crystal; space group; case; functional; remark; result; experiment
O14 P4 Rh2 Sr1; P1̄; -; r2SCAN meta-GGA; -; energy of formation -2.16 eV/atom; -
TaNi6Si; P4/mmm; -; DFT (PBEsol); -; "density 10.44 g/cm³; mean distance to the nearest neighbour 2.471 Å; lattice constant a 3.567 Å; lattice constant c 7.013 Å; mean distance from the Ta site to its 12 nearest neighbours 2.540 Å"; -
Sn1 Ti5; P6̄2m; -; r2SCAN meta-GGA; -; "sizes of spin moments (with spin-orbit coupling, Ti) 0.38 μB; net spin moment (with spin-orbit coupling) 0.39 μB per formula unit"; -
Fe1 Ge2 Na1 O6; C2/c; at 300 K; r2SCAN+U; -; "lattice thermal conductivity 3.5 W/(m K); isotopically pure lattice thermal conductivity 3.5 W/(m K); lattice thermal conductivity in 100 nm grains 2.8 W/(m K); lattice thermal diffusivity 1.3 mm²/s; isochoric heat capacity 2.62 MJ/(m³ K); heat capacity weighted anharmonic linewidth percent of frequency 3.0"; -
Ce1 Cl8 Rb1 Sn2; C2/m; Sn-119 Moessbauer spectrometry; r2SCAN meta-GGA; -; "isomer shift against CaSnO3 or SnO2 (Sn) 3.90 mm/s; quadrupole splitting (Sn) 1.33 mm/s; field gradient Vzz (Sn) -15.9 ×10²¹ V/m²; field gradient's asymmetry (Sn) 0.20"; -
Al2 Au2 Mg1 Sr1; P3̄m1; -; r2SCAN meta-GGA; -; "electrons per atom (filled shells, Au 5d) 9.7; band centre from the Fermi level (filled shells, Au 5d) -5.41 eV; electrons per atom (filled shells, Al 3p) 2.8; band centre from the Fermi level (filled shells, Al 3p) -2.87 eV"; -
C6 Fe1 K2 Mn1 N6; Fm3̄m; -; mBEEF; -; net moment 0.31 μB/atom; -
Ag1 O8 Te2 Y1; I4̄; -; r2SCAN meta-GGA; -; volume 13.2 Å³/atom; -
Ag1 Au1 Ba2; Amm2; -; r2SCAN meta-GGA; -; "mean Bader basin volume (Ba) 32.0 Å³; mean Bader basin volume (Ag) 36.2 Å³; mean Bader basin volume (Au) 39.4 Å³"; -
cadmium sulfide (CdS); R3m; -; DFT (PBEsol); -; "lowest optical phonon at the zone centre (negative if imaginary) 29.65 cm⁻¹; mean lattice thermal conductivity at 300 K 11.88 W/(m K); lattice thermal conductivity across the c axis at 300 K 12.15 W/(m K); mean lattice thermal conductivity at 300 K with a single isotope of each element 12.41 W/(m K)"; "CdS (P63mc): thermal conductivity 20 W/(m K) (300 K, approximate); CdS (greenockite, P63mc): thermal conductivity 14 W/(m K) (in the basal plane)"
Pt1 Ru5; Amm2; -; r2SCAN meta-GGA; -; "permittivity at 633 nm (ε1) -7.9; permittivity at 633 nm (ε2) 50"; -
Ir3 V2 W1; P4/mmm; -; r2SCAN meta-GGA; -; "mean Bader basin volume (V) 9.2 Å³; mean Bader basin volume (W) 12.9 Å³; mean Bader basin volume (Ir) 17.7 Å³"; -
C1 N2 O2 Sm2; P3̄m1; Nᵢ defect; HSE06 hybrid DFT; "further charges may be stable; 4f levels left out"; "transition level above valence band (+3/+2) 0.21 eV; transition level below conduction band (+3/+2) 4.84 eV; transition level above valence band (+2/+1) 1.05 eV; transition level below conduction band (+2/+1) 4.00 eV; transition level above valence band (+1/0) 1.12 eV; transition level below conduction band (+1/0) 3.93 eV"; -
a-Y₀.₅Zr₀.₅O₁.₂₇N₀.₃₂/GaN interface; -; -; r2SCAN with hybrid band edges; "a learned potential made the glass; this method failed a lab check: barrier for electrons"; electron barrier 1.236 eV; -
Au1 Ce3 S6; Cmc2₁; -; r2SCAN meta-GGA; -; energy of formation -1.81 eV/atom; -
P1̄ HfZrO₄ (001) [baddeleyite (001)]/Cmce Ta₃I₇ (001) interface; -; -; r2SCAN+rVV10 with HSE06 band edges; -; "valence offset (film less substrate) -2.01 eV; conduction offset (film less substrate) 2.11 eV"; -
GaAlTe3; Cc; -; r2SCAN meta-GGA; -; electronic permittivity by r2SCAN 8.36; -
MnSbSe2I; C2/m; at 300 K; r2SCAN+rVV10; -; "lattice thermal conductivity (a) 0.81 W/(m K); lattice thermal conductivity (b) 1.6 W/(m K); lattice thermal conductivity (c) 0.79 W/(m K)"; -
CsCl-type LaZn; Pm-3m; -; r2SCAN+rVV10; -; energy of formation -0.32 eV/atom; formation enthalpy -0.3109 eV/atom (powder, 298 K, solution calorimetry in liquid tin)
Be1 F6 In1 Rb1; P2₁/m; -; r2SCAN shifted to the HSE06 gap; -; "refractive index at long wavelengths 1.48; electronic permittivity 2.18; refractive index at 589 nm 1.48; birefringence at long wavelengths 0.014; birefringence at 589 nm 0.014; Abbe number 97"; -
Ag2 Au1 Ba1; R3̄m; -; r2SCAN meta-GGA; -; "mean Bader charge (Ba) 1.31 e; mean Bader charge (Ag) -0.31 e; mean Bader charge (Au) -0.69 e"; -
Rb4AgAuAs2; C2/m; -; r2SCAN+rVV10 shifted to the HSE06 gap; -; "computed onset above band gap 0.49 eV; onset of direct absorption at 10 per μm 2.41 eV; direct absorption at 589 nm 0.48 per μm; efficiency of an ideal solar cell 0.5 μm thick by direct absorption 18.8 %"; -
C₁₀H₁₂La₂O₁₆; P2₁/c; V_H defect, site 4e at 0.3 0.72 0.01, in equilibrium with the phases into which the crystal would decompose; r2SCAN+rVV10 with HSE06 band edges; -; formation energy with Fermi level in mid gap 1.14 eV; -
Pt1 S1 Se1; P3m1; +1% uniaxial strain along [11-20], other dimensions held; rev-vdW-DF2; -; "density of states within about 0.4 eV of the Fermi level 0.263 states/eV per atom; energy relative to the unstrained cell 1.052 meV/atom; uniaxial stress, positive in tension 1.833 GPa"; -
F4 Ge1 Zn1; P1̄; -; r2SCAN+rVV10; -; energy of formation -2.37 eV/atom; -
Hg1 S2 Se1 Zn2; R3m; -; PET-OMAD-S+D3(BJ) (machine-learned potential); -; energy of formation -0.55 eV/atom; -
Ge1 Se6 Si1 Zn2; R3; -; r2SCAN+rVV10; -; computed band gap 0.57 eV; -
Bi1 Cu1 Eu1; P6₃/mmc; -; HSE06 hybrid DFT; -; computed band gap 0.00 eV; band gap 0 eV (hexagonal ZrBeSi-type, metallic, no gap)
Mg4 N4 Ti1; P1̄; Mgᵢ defect; r2SCAN with HSE06 band edges; further charges may be stable; "transition level above valence band (+2/+1) 1.92 eV; transition level below conduction band (+2/+1) 0.87 eV; transition level above valence band (+1/0) 2.65 eV; transition level below conduction band (+1/0) 0.13 eV"; -
Ge3 La2 Pd4 Sn1; P4̄m2; -; r2SCAN meta-GGA; -; "wavelength (dip in reflectance) 430 nm; reflectance (dip in reflectance) 33 %"; -
I4̄2d CuInTe₂ (110)/R3̄m RbPrSe₂ (101̄4) interface; -; -; r2SCAN+rVV10 with HSE06 band edges; 4f levels left out; "valence offset (film less substrate) 1.24 eV; conduction offset (film less substrate) -0.44 eV"; -
Ir2 Mg1 Ti1; P4/mmm; -; r2SCAN meta-GGA; -; "interband ε2 (3 eV) 18; interband ε2 (5 eV) 15"; -